First-principles data

Crystal & Symmetry & System & Method & Result & observed \\
\hline
hexagonal NbB2 & - & -1% equibiaxial strain in (11-20) & DFT-PBEsol & lowest q = 0 optical phonon frequency ν_opt (minus sign if imaginary) 434.8 1/cm; electron-phonon coupling parameter 0.658; electron mean free path λ (300 K) 8.448 nm & unstrained NbB2 (P6/mmm): electron–phonon coupling constant 0.36 (polycrystal, by McMillan's formula, McMillan formula from calorimetric Tc and Debye temperature) \\
O3-NaRhO2 & R-3m & - & DFT (r2SCAN) & volume per atom 11 Å3/atom & volume 10.75 Å³/atom (diffraction) \\
elpasolite Cs2NaSbCl6 & - & - & DFT (r2SCAN) & volume per atom 31 Å3/atom & - \\
RhCo3 & P21/m & - & DFT (LDA) & d_min(Rh–first shell) 2.447 Å; maximum distance from Rh to its first-shell neighbors 2.577 Å & - \\
HfSnS4 & I-4 & - & AM05 & hole effective mass (harmonic mean over directions) 1.156 m0 & - \\
spinel Co2SiO4 & - & double counting: fixed, kelvin: 600 & PBEsol+DMFT at 600 K with a fixed double counting & proportion of states on the magnetic ions at the poorer edge of the DMFT band gap, defined as 0 if the gap is absent or set by a broad band 63 % & - \\
MgZnSSe & Pmm2 & +2% uniaxial strain along [001] & DFT-PBE & lowest q = 0 optical phonon frequency ν_opt (minus sign if imaginary) 81.86 1/cm; orientationally averaged electronic relative permittivity ε_r,∞ 5.364 & - \\
Na3CuSeCl2 & R-3m & - & hybrid DFT (HSE06) & calculated direct band gap 1.62 eV & - \\
omega-phase Ti & - & - & EAM (force field) & lowest q = 0 optical phonon frequency ν_opt (minus sign if imaginary) -91.59 1/cm & - \\
Sr2MnO3(OH) & P21 & - & r2SCAN+U+rVV10 & volume per atom 12 Å3/atom & - \\
CoIBr & I212121 & - & DFT (r2SCAN) & calculated direct band gap 1.63 eV & - \\
Zn2SeTe & P3m1 & neutral Te vacancy (VTe), periodic cell with 36 atoms & PBE0 & calculated largest eigenvalue gap in the neighborhood of the Fermi level 2.537 eV; calculated electronic gap between occupied and empty levels 2.537 eV & undoped ZnSe0.5Te0.5 (alloy, F-43m): band gap 2.3 eV \\
LaPtSb & F-43m & start: r²SCAN & G₀W₀@r2SCAN & smallest direct quasiparticle gap from G0W0 on top of r2SCAN 0.62 eV; ΔE_g (direct minus fundamental, G0W0 from r²SCAN) 0.00 eV & - \\
Lu2O2(SO4) & I-42m & - & DFT-PBE & formation energy per atom -2.6 eV per atom & - \\
MgCN2 & R-3m & - & DFT (r2SCAN) & formation energy per atom -0.8 eV per atom & formation enthalpy -60.3 kcal/mol (298 K) \\
C & Fd-3m & (110) surface, 20.1 Å film, hydrogen-capped & HSE06@PBE & calculated direct gap E_g,dir 2.667 eV & bulk C (Fd-3m): smallest direct gap 7.3 eV (ultraviolet reflectance with Kramers-Kronig analysis) \\